First-principles data

crystal	space group	case	method	remark	result	measured
BaCa₂MgSi₂O₈	P3̄	potassium replacing barium	r2SCAN with HSE06 band edges	further charges may be stable	(−1/0) CTL above the VBM 1.43 eV; (−1/0) CTL below the CBM 5.51 eV	-
InGaSn	I4mm	-	r²SCAN	-	absolute value of eQV_zz/h at the gallium nucleus 8.14 MHz; Ga NQR frequency ν_NQR (highest line) 4.07 MHz; electric field gradient V_zz at Sn -3.76 ×10²¹ V/m²; electric field gradient asymmetry η at the tin nucleus 0.00	-
Fr₂PdS₂	Immm	-	r2SCAN+rVV10	-	VB1–VB2 splitting 0.58 eV	-
MgCoF₆	R3̄	-	r2SCAN+U	-	m_h (∥ ab) 8.2 m_e; effective hole mass along the crystallographic c axis 36 m_e	-
CsLiPuCl₅	C2/c	-	r2SCAN+rVV10	-	energy above the convex hull 53 meV atom⁻¹; E_coh per atom 3.92 eV atom⁻¹; ρ_calc 3.64 g/cc; formation energy per atom including spin-orbit coupling -2.326 eV atom⁻¹	-
ScGe/AlP (110) interface	-	-	r2SCAN with HSE06 band edges	this method failed its lab check	n-type Schottky barrier height 0.87 eV; p-type Schottky barrier height 1.38 eV	-
YRh₂B₂C	I4/mmm	at p = 20 GPa	LDA	-	density of states within about 0.2 eV of the Fermi energy 0.316 states/eV per atom	-
FePd₄Ni₄	I4/mmm	biaxial ε_∥ = +3%, (110) plane	WC	-	density of states within about 0.2 eV of the Fermi energy 1.095 states/eV per atom; spin polarization near the Fermi level -68.82 %; maximum site-projected spin moment 3.183 μ_B	-
BaSr₂IrO₆	P2₁/c	-	r²SCAN	-	absolute value of eQV_zz/h at the strontium nucleus 46.3 MHz; Sr NQR frequency ν_NQR (highest line) 7.13 MHz	-
NaBeSb	P6₃/mmc	-	r²SCAN	-	elastic constant C11 129 GPa; elastic constant C12 30.1 GPa; elastic constant C13 7.8 GPa; elastic constant C33 40.9 GPa; elastic constant C44 13.7 GPa	-
lutetium	P6₃/mmc	-	optB88-vdW	-	C33 100 GPa; C44 32.4 GPa; C66 33.1 GPa	C33 = 81.83 GPa (hcp, single crystal, 198 K), C44 = 26.79 GPa (single crystal, ultrasonic), C66 = 29.12 GPa (hcp, single crystal, 77.2 K)
AgAuAl₂O₄	P6̄m2	-	LDA	doubtful: it includes the strain energy of another functional's geometry	ΔE_f -2.20 eV atom⁻¹	-
FrIn₃Br₈	P3̄m1	-	r2SCAN+rVV10	-	indium 5s occupation number per atom 1.2; occupied In 5s band center relative to the valence band maximum -3.74 eV; indium 5p occupation number per atom 1.2; bromine 4p occupation number per atom 5.4; occupied Br 4p band center relative to the valence band maximum -1.65 eV	-
IrSiSe	P2₁/c	-	r²SCAN	-	B_0 157 GPa	-
BiGaO3	Cm	-	r2SCAN+D3(BJ)-ATM	without LO-TO splitting	highest-frequency Γ mode without LO–TO splitting 655 cm⁻¹	-
La₂IBr₂	C2/m	-	r2SCAN+rVV10	-	La 5d partial density of states at the Fermi level per eV per La atom 0.79; La 4f partial density of states at the Fermi level per eV per La atom 0.14; I 5p partial density of states at the Fermi level per eV per I atom 0.044; Br 4p partial density of states at the Fermi level per eV per Br atom 0.028	-
HfTiCu4Al2	P-6m2	-	PBEsol	without LO-TO splitting	highest-frequency Γ mode without LO–TO splitting 347 cm⁻¹	-
Ta2V2WRu	P4mm	-	r²SCAN	-	density of states within about 0.4 eV of the Fermi energy 0.639 states/eV per atom; highest phonon frequency at q = 0 for the cell used in the calculation 310.1 cm⁻¹; formation energy referenced to the P4/mmm phases of Ta₄WRu and V₄WRu 26.46 meV atom⁻¹	-
AgGaTe2	I-42d	-	HSE06 + spin-orbit coupling	-	undoped electrical conductivity over relaxation time along the a axis at 600 K 7.9e-05 ×10¹⁸ per Ω m s; undoped electrical conductivity over relaxation time along the a axis at 900 K 0.0046 ×10¹⁸ per Ω m s; σ_cc/τ at zero doping and T = 600 K 8.8e-05 ×10¹⁸ per Ω m s; σ_cc/τ at zero doping and T = 900 K 0.0050 ×10¹⁸ per Ω m s	-
BaRh₅As₃	Cmcm	-	PBEsol	-	ρ_el-ph (T = 300 K, lowest-resistivity direction) 78.79 μΩ cm; electrical resistivity anisotropy ratio (max/min) 1.55; phonon contribution to the electrical resistivity at 77 K (Ziman formula) 17.26 μΩ cm; temperature coefficient of the phonon-limited resistivity at room temperature 0.358 % per K; τ_Drude(300 K) 13.7 fs; plasma frequency (PBEsol) 1.87 eV	-
Cr₂Fe₂₁B₆	Fm3̄m	-	r²SCAN	-	V/N 10.5 A^3/atom	-
Ba2SiGeTe6	P-1	P-1 order with 100% unlike pairs	HSE06	-	calculated E_g 1.45 eV	-
orthorhombic Sn₂S₃ (001) covered by rhombohedral Sb (0001)	-	-	r2SCAN+rVV10 with HSE06 band edges	this method failed a lab check: a barrier's change between two metals on one substrate	n-type Schottky barrier height 0.30 eV; p-type Schottky barrier height 0.92 eV	-
HgCdC₄N₄S₄	I4̄	[100] axis strained uniaxially by +1.5%	PBEsol	-	softest optical mode frequency at q = 0 (negative if unstable) 30.68 cm⁻¹; average ε_∞ 3.433; direction-averaged n(0) 1.853	unstrained HgCdC4N4S4 (I-4): refractive index = 1.8069 (single crystal, at 435.8 nm, along c, 293 K)
Nb₄W₃	R3̄m	-	r²SCAN	-	calculated E_g 0.00 eV	-
LaCuF6	R-3m	-	r²SCAN	-	ΔE_f -3.05 eV atom⁻¹	-
CsYCo₂Br₈	C2/m	-	r2SCAN+U+rVV10	-	minimum Co–Br interatomic distance 2.35 Å; minimum Y–Br interatomic distance 2.77 Å; minimum Cs–Br interatomic distance 3.62 Å	-
RbKPuBr₆	Cc	-	r2SCAN+U	-	V/N 36.3 A^3/atom	-
Cs₂PaI₆	Fm3̄m	-	r2SCAN+rVV10	-	energy above the convex hull 0.0 meV atom⁻¹; E_coh per atom 3.42 eV atom⁻¹; ρ_calc 5.00 g/cc; formation energy per atom including spin-orbit coupling -1.502 eV atom⁻¹	-
CaLaIrZn	Amm2	-	r²SCAN	-	shear elastic modulus 25.8 GPa; modulus of elasticity 67.7 GPa; ν 0.31; ρ_calc 7.37 g/cc; B 59.2 GPa; universal elastic anisotropy index 0.12	-
MnNi6Ge	P4/mmm	-	r²SCAN	-	real part of the dielectric function at 633 nm -7.1; imaginary relative permittivity (2nk) at 633 nm 30	-
barium bismuthate (210)	Pm3̄m	outermost layer BaO, subsurface BiO₂	r²SCAN	-	work function 3.26 eV	-